Calculated properties

[r2SCAN meta-GGA] Pd6Ag5Bi [Immm]: cell volume per atom = 16.7 Å³/atom
[BEEF-vdW] Ag2SiS3 [Cmc2_1, no. 36]: cell volume per atom = 22.4 Å³/atom
[r2SCAN meta-GGA] Hg3S2Se [R3m, no. 160]: cell volume per atom = 27.2 Å³/atom
[r²SCAN+rVV10] Rb2SrNb6Cl18 [R-3, no. 148]: cell volume per atom = 24.3 Å³/atom
[HSE12] Sr2WO5 [C2/c, no. 15]: cell volume per atom = 14.6 Å³/atom
[r2SCAN meta-GGA] HfPdAgIn [F-43m, no. 216]: cell volume per atom = 18.2 Å³/atom
[DFT-LDA] TaW3 [P4/mmm, no. 123]: cell volume per atom = 15.7 Å³/atom
[r2SCAN meta-GGA] MnCo4Ga3 [Fmm2, no. 42]: cell volume per atom = 11.8 Å³/atom
[r2SCAN meta-GGA] Hf4CoZn3 [P4/mmm, no. 123]: cell volume per atom = 17.2 Å³/atom
[DFT (PBEsol)] K3BiAs6Se12 [P-3, no. 147], under uniaxial strain of +1% in the [1-100] direction: cell volume per atom = 27.9 Å³/atom
[SCAN] HfAuIn [F-43m, no. 216]: cell volume per atom = 21.6 Å³/atom
[BLYP] CsYS2 [R-3m]: cell volume per atom = 31.0 Å³/atom
[DFT (PBEsol)] GaB2NP2 [P3m1]: cell volume per atom = 11.7 Å³/atom
[r2SCAN meta-GGA] Sr2SbO2Se2 [C2/m, no. 12]: cell volume per atom = 22.1 Å³/atom
[HSE06 hybrid DFT] KBC [P63/mmc]: cell volume per atom = 11.5 Å³/atom
[PET-OMAD-S (machine-learned potential)] LuO2 [C2/m]: cell volume per atom = 12.3 Å³/atom
[LAK] Lu2AlNbO7 [Cm, no. 8], (001) plane strained biaxially by +1.6%: cell volume per atom = 14.8 Å³/atom
[r2SCAN meta-GGA] Hf2NbO6 [P2_1/c, no. 14]: cell volume per atom = 12.3 Å³/atom
[HSE06 hybrid DFT] ErAgW2O8 [C2/m]: cell volume per atom = 12.6 Å³/atom; vs measured: volume = 12.60 Å³/atom (diffraction)
[r2SCAN meta-GGA] magnesium phosphide [P-3m1, no. 164]: cell volume per atom = 19.4 Å³/atom; vs measured: Mg3P2 (Pn-3m): volume = 20.75 Å³/atom (diffraction)
[r2SCAN meta-GGA] Ti6C4Sb [Cmcm, no. 63]: cell volume per atom = 12.5 Å³/atom
[r²SCAN+rVV10] NaIn5S8 [F-43m]: cell volume per atom = 23.2 Å³/atom
[r2SCAN meta-GGA] NiPtGe [P4/nmm, no. 129]: cell volume per atom = 13.6 Å³/atom
[r2SCAN meta-GGA] Rb2SrOs2O7 [I4/mmm, no. 139]: cell volume per atom = 14.2 Å³/atom
[r2SCAN meta-GGA] HfCrCN [P3m1, no. 156] (remark: not the ground state): cell volume per atom = 10.7 Å³/atom
[HSE06+D3(BJ)] C8H12 [C2/c, no. 15]: cell volume per atom = 8.4 Å³/atom; vs measured: volume = 7.89 Å³/atom (133 K, diffraction)
[r2SCAN meta-GGA] Pd4Au5Ga [C2/m]: cell volume per atom = 16.2 Å³/atom
[DFT (PBEsol)] Na3Mn2BiO6 [C2/m, no. 12], P = 5 GPa: cell volume per atom = 11.6 Å³/atom
[r2SCAN meta-GGA] Ag3Te [Pm-3m, no. 221]: cell volume per atom = 20.1 Å³/atom
[r²SCAN+U] ZnFeVO4 [C2/m]: cell volume per atom = 10.7 Å³/atom
[r2SCAN meta-GGA] antiperovskite La3InN [Pm-3m]: cell volume per atom = 27.2 Å³/atom; vs measured: volume = 26.96 Å³/atom (diffraction)
[r2SCAN meta-GGA] K2CrF8 [C2/m, no. 12]: cell volume per atom = 17.1 Å³/atom